DFT results

According to r2SCAN, Ce3Pd5Si (Imma) has a ΔE_hull of 0.0 meV/atom, a cohesive energy (E_coh) of 4.99 eV/atom, an electronic DOS g(E_F) of 0.74 per eV per atom, a band-structure Sommerfeld coefficient γ_band of 15.75 mJ/(mol K²) and a crystal density of 8.90 g/cm3. At the r2SCAN level, LaZnAl3 (I-4m2) shows a ΔE_hull of 43 meV/atom, a cohesive energy (E_coh) of 3.66 eV/atom, an electronic DOS g(E_F) of 0.22 per eV per atom, a band-structure Sommerfeld coefficient γ_band of 2.65 mJ/(mol K²) and a crystal density of 4.59 g/cm3. According to PBEsol+DMFT, Mo4Si3Ge (C2/m) has an electronic specific heat coefficient of 15.312 mJ/(mol K²). At the r2SCAN level, LiOsF6 (R-3) shows a constant-volume heat capacity at 50 K of 34.4 J/(mol K), a constant-volume heat capacity at 100 K of 79.2 J/(mol K), a constant-volume heat capacity at 200 K of 133.6 J/(mol K), a constant-volume heat capacity at 298 K of 160.0 J/(mol K), a constant-volume heat capacity at 600 K of 187.2 J/(mol K) and a constant-volume heat capacity at 1000 K of 195.2 J/(mol K). According to r2SCAN, La4Pd2Ga5 (P2/m) has a ΔE_hull of 177 meV/atom, a cohesive energy (E_coh) of 4.13 eV/atom, an electronic DOS g(E_F) of 0.67 per eV per atom, a band-structure Sommerfeld coefficient γ_band of 17.3 mJ/(mol K²) and a crystal density of 6.99 g/cm3. At the r2SCAN+rVV10 level, wurtzite CdS shows a volume V at T = 300 K of 25.15 Å³ per atom, a theoretical density at a temperature of 300 K of 4.77 g/cm3, a static bulk modulus B_0 of 63 GPa, a modulus of hydrostatic compression at a temperature of 0 K of 62 GPa, a modulus of hydrostatic compression at a temperature of 300 K of 62 GPa and a heat capacity at constant pressure (T = 300 K) of 46.4 J/(mol K). Measurements on it find a volume of 25.12 Å³/atom (diffraction), a density of 4.82 g/cm³ (greenockite, hexagonal), a bulk modulus of 62 GPa and a heat capacity of 48.68 J/(mol K) (298.15 K). According to r2SCAN, LaMnB4 (Pbam) has a ΔE_hull of 97 meV/atom, a cohesive energy (E_coh) of 5.77 eV/atom, an electronic DOS g(E_F) of 0.24 per eV per atom, a band-structure Sommerfeld coefficient γ_band of 3.48 mJ/(mol K²) and a crystal density of 5.96 g/cm3. According to r2SCAN, La2AgAu (Pm) has a ΔE_hull of 6 meV/atom, a cohesive energy (E_coh) of 4.12 eV/atom, an electronic DOS g(E_F) of 0.65 per eV per atom, a band-structure Sommerfeld coefficient γ_band of 6.16 mJ/(mol K²), a crystal density of 8.59 g/cm3 and a ΔH_f (incl. SOC) of -0.595 eV/atom. According to r2SCAN, Fe2Co (P-3m1) has a ΔE_hull of 55 meV/atom, a cohesive energy (E_coh) of 4.80 eV/atom, an electronic DOS g(E_F) of 0.36 per eV per atom, a band-structure Sommerfeld coefficient γ_band of 2.52 mJ/(mol K²) and a crystal density of 8.25 g/cm3. According to r2SCAN, MgCuSi2As4 (I-4) has a ΔE_hull of 67 meV/atom, a cohesive energy (E_coh) of 3.49 eV/atom, an electronic DOS g(E_F) of 0.65 per eV per atom, a band-structure Sommerfeld coefficient γ_band of 12.24 mJ/(mol K²) and a crystal density of 4.21 g/cm3. At the r2SCAN+U level, Ba3Ti2O6 (I4/mmm) shows a ΔE_hull of 58 meV/atom, an electronic DOS g(E_F) of 0.15 per eV per atom, a band-structure Sommerfeld coefficient γ_band of 4.0 mJ/(mol K²) and a crystal density of 5.76 g/cm3. At the PBEsol+DMFT level, Ti2InP (P63/mmc) shows an electronic specific heat coefficient of 3.880 mJ/(mol K²).